{"compound": "monoclinic NbOCl2", "space_group": "C2, no. 5", "method": "r2SCAN+rVV10", "Fröhlich polaron coupling constant αe of conduction-band electrons": 2.35, "large electron polaron binding energy [meV]": 117.7, "Fröhlich αh": 9.07, "mean longitudinal optical phonon energy ħω_LO [meV]": 53, "static dielectric constant ε0 in the Fröhlich polaron model": 12.8}
{"compound": "D022 NbAl3", "method": "WC", "electronic DOS in a window of about ±0.2 eV centered on the Fermi energy [states/eV per atom]": 0.132}
{"compound": "rhombohedral RbNdO2", "space_group": "R-3m, no. 166", "method": "DFT (r2SCAN)", "density ρ [g cm⁻³]": 5.75, "E_compound − E_competing phases [meV per atom]": -109}
{"compound": "trigonal ScCuZnP2", "space_group": "P3m1, no. 156", "method": "hybrid DFT (HSE06)", "theoretical VBM–CBM gap [eV]": 0.39}
{"compound": "orthorhombic KCu2GaS3", "space_group": "Ama2, no. 40", "method": "DFT (r2SCAN)", "electronic contribution to the dielectric constant": 7.04, "lowest optical phonon frequency [cm⁻¹]": 51, "top of the phonon spectrum at Γ with the LO–TO correction applied [cm⁻¹]": 416, "ν(K) for oscillation in unison with its own images [cm⁻¹]": 76}
{"compound": "tetragonal AlB2N2P", "space_group": "I-4m2, no. 119", "system": "biaxial ε∥ = +1.2%, (001) plane", "method": "HSE06@PBE", "theoretical minimum direct energy gap [eV]": 2.218}
{"compound": "rhombohedral Mg2AsI", "space_group": "R-3m, no. 166", "method": "r2SCAN+rVV10", "volume [Å^3/atom]": 26.2}
{"compound": "spinel MnRh2O4", "method": "r2SCAN+U", "density ρ [g cm⁻³]": 6.70, "E_compound − E_competing phases [meV per atom]": -18}
{"compound": "trigonal CdSbAsO6", "space_group": "P312, no. 149", "method": "hybrid DFT (HSE06)", "theoretical direct band gap [eV]": 4.18, "density ρ [g cm⁻³]": 6.24, "E_compound − E_competing phases [meV per atom]": 18}
{"compound": "trigonal TaVMoP3", "space_group": "P3m1, no. 156", "method": "DFT (PBEsol)", "ρλ figure of merit for basal-plane transport [10⁻¹⁶ Ω m²]": 15.30, "ρλ product along [001] [10⁻¹⁶ Ω m²]": 22.97, "Poisson's ratio from the Hill-averaged bulk and shear moduli": 0.237, "vL (polycrystal) [km s⁻¹]": 6.917, "polycrystalline transverse sound velocity [km s⁻¹]": 4.061, "Debye temperature from elastic wave velocities [K]": 553.6}
{"compound": "WMoSe4", "space_group": "Pmma", "system": "sheet, 2 layers", "method": "PBE+D3(BJ)", "cleavage energy Ecl [J/m^2]": 0.58}
{"compound": "orthorhombic KNaTe", "space_group": "Pnma, no. 62", "method": "r2SCAN+rVV10", "direction-averaged CLTE at room temperature (full QHA with r2SCAN) [ppm/°C]": 30.8, "absolute ratio of negative- to positive-Grüneisen mode contributions to thermal expansion at room temperature, calculated with r²SCAN [%]": 0.0, "isentropic pressure derivative of temperature (∂T/∂p)_S at room temperature (vdW-corrected r2SCAN) [K/GPa]": 19.9}
{"compound": "GaAl4P5", "space_group": "Cm", "system": "neutral P vacancy (site 2 of 5), 30-atom cell", "method": "DFT-LDA", "remark": "doubtful", "total magnetic moment per cell [Bohr magnetons]": 0.002, "maximum local spin moment [Bohr magnetons]": 0.000}
{"compound": "orthorhombic CaPtAl2", "space_group": "Cmcm, no. 63", "method": "DFT (r2SCAN)", "density ρ [g cm⁻³]": 6.01, "E_compound − E_competing phases [meV per atom]": -35, "E_coh [eV per atom]": 4.67, "Fermi-level density of states [per eV per atom]": 0.38}
{"compound": "MnGeN2", "space_group": "P-4m2", "method": "r2SCAN+rVV10", "total magnetic moment per atom [μ_B/atom]": 0.00}
{"compound": "tetragonal La2ON", "space_group": "P4/mmm, no. 123", "method": "r2SCAN+rVV10", "density ρ [g cm⁻³]": 7.25, "E_coh [eV per atom]": 6.44, "Fermi-level density of states [per eV per atom]": 0.289}
{"compound": "rock-salt YSe", "space_group": "Fm-3m, no. 225", "method": "DFT (r2SCAN)", "theoretical VBM–CBM gap [eV]": 0.00, "experiment": "band gap 0 eV (a metal, no gap)"}
{"compound": "ZrOsP", "space_group": "Pnma", "method": "DFT (r2SCAN)", "transport spin polarization (negative if minority spins dominate) [%]": 0.0}
{"compound": "tetragonal SrRuN", "space_group": "P4_2/mmc, no. 131", "method": "r2SCAN+rVV10", "remark": "the magnetic order is undecided", "total magnetic moment per atom [μ_B/atom]": 0.00}
{"compound": "orthorhombic CsMnAuTe2", "space_group": "Cmme, no. 67", "method": "r2SCAN+rVV10, averaged at 300 K", "average effective mass of holes [mₑ]": 1.47}
{"compound": "rhombohedral Mn3Co6Ga2Ge6", "space_group": "R-3m, no. 166", "method": "DFT (r2SCAN)", "density ρ [g cm⁻³]": 7.75, "E_compound − E_competing phases [meV per atom]": 166, "E_coh [eV per atom]": 3.98, "Fermi-level density of states [per eV per atom]": 0.44}
{"compound": "tetragonal CaMg5TlF", "space_group": "P4/nmm, no. 129", "method": "the learned potential PET-MAD, at its own relaxed structure and not DFT's", "MLIP-relaxed volume [Å^3/atom]": 21.93, "formation energy ΔEf with structures relaxed and evaluated by a machine-learned interatomic potential [eV per atom]": -0.868, "MLIP energy above competing phases (MLIP-relaxed structures) [meV per atom]": 30}
{"compound": "rhombohedral SbAs7", "space_group": "R3, no. 146", "method": "r2SCAN+rVV10", "ΔHf [eV per atom]": 0.05}
{"compound": "wurtzite AlN", "system": "biaxial ε∥ = +2.4%, (0001) plane", "method": "DFT (PBEsol)", "lattice strain perpendicular to the (0001) planes [%]": -1.605}
{"compound": "DySbOSe2", "space_group": "Pmn21", "method": "r2SCAN, an upper bound", "polar well depth [meV per atom]": 4.3}
{"compound": "Cs2HgTe2", "space_group": "Ibam", "method": "DFT (PBE)", "volume [Å^3/atom]": 48.1}
{"compound": "orthorhombic K2PtTe2", "space_group": "Immm, no. 71", "method": "r2SCAN+rVV10", "volume [Å^3/atom]": 31.8}
{"compound": "LiNbO3-type FeScO3", "space_group": "R3c, no. 161", "method": "r2SCAN+rVV10", "max. atomic moment [Bohr magnetons]": 3.75, "net magnetization [T]": 0.00, "E(lowest non-FM order) − E(FM) [meV per magnetic atom]": -244, "experiment": "ordered moment 3.71 μB (for Fe, 5 K, neutron powder diffraction)"}
{"compound": "cubic LuRe2", "space_group": "Fd-3m, no. 227", "system": "(111)-oriented surface, same orientation, cut at a different position", "method": "DFT (r2SCAN)", "surface energy σ [J/m^2]": 2.61}
{"compound": "cubic diamond (C)", "system": "uniaxial strain ε = -0.8% along [001]", "method": "MEAM (force field)", "lowest optical-branch frequency at the BZ center (negative for an imaginary mode) [cm⁻¹]": 735.9}
{"compound": "ZrSnS4", "space_group": "P2/m", "method": "PBE+D3(BJ)", "average distance d_avg from S to the 3 nearest atoms [angstrom]": 2.579}
{"compound": "orthorhombic SnO", "space_group": "Pmn2_1, no. 31", "system": "-3% biaxial strain in (010), no Poisson relaxation", "method": "DFT-LDA", "lowest optical-branch frequency at the BZ center (negative for an imaginary mode) [cm⁻¹]": 98.47}